zircon (ZrSiO4) by evGW0 => calculated electronic band gap 7.70 eV [expt.: band gap = 6.5 eV (body-centred tetragonal, approximate)]
rhombohedral EuOF by HSE (remark: doubtful) => calculated electronic band gap 3.36 eV
MoNOF7 (P-1, No. 2) by HSE => calculated electronic band gap 4.86 eV
CsSb(PO4)2 (R-3, No. 148) by HSE => calculated electronic band gap 5.25 eV
cubic BaBiO3 (Fm-3m, No. 225) by HSE => calculated electronic band gap 0.35 eV
Ti3AsSe3 (11-20) (P6_3/m, No. 176), 9.8 Å slab by GGA-PBEsol => calculated electronic band gap 0.00 eV
CaCu3V4O12 (R-3, No. 148) by HSE => calculated electronic band gap 1.65 eV
Ca2Au2AsSb (P3m1, No. 156) by MVS => calculated electronic band gap 0.00 eV
Li2CaCeF8 (I-4, No. 82) by r²SCAN => calculated electronic band gap 3.06 eV
InGaN2 (R3m, No. 160) by B1WC => calculated electronic band gap 1.11 eV [expt.: In0.5Ga0.5N (alloy, wurtzite, P63mc): band gap = 1.75 eV (film, 295 K, optical absorption)]
NiAu2Zn (P4/mmm, No. 123) by HSE => calculated electronic band gap 0.00 eV
Ge2TeSe4S2 (C2, No. 5), uniaxial ε_[010] = -3%, ε⊥ = 0 by r2SCAN+rVV10 => calculated electronic band gap 0.00 eV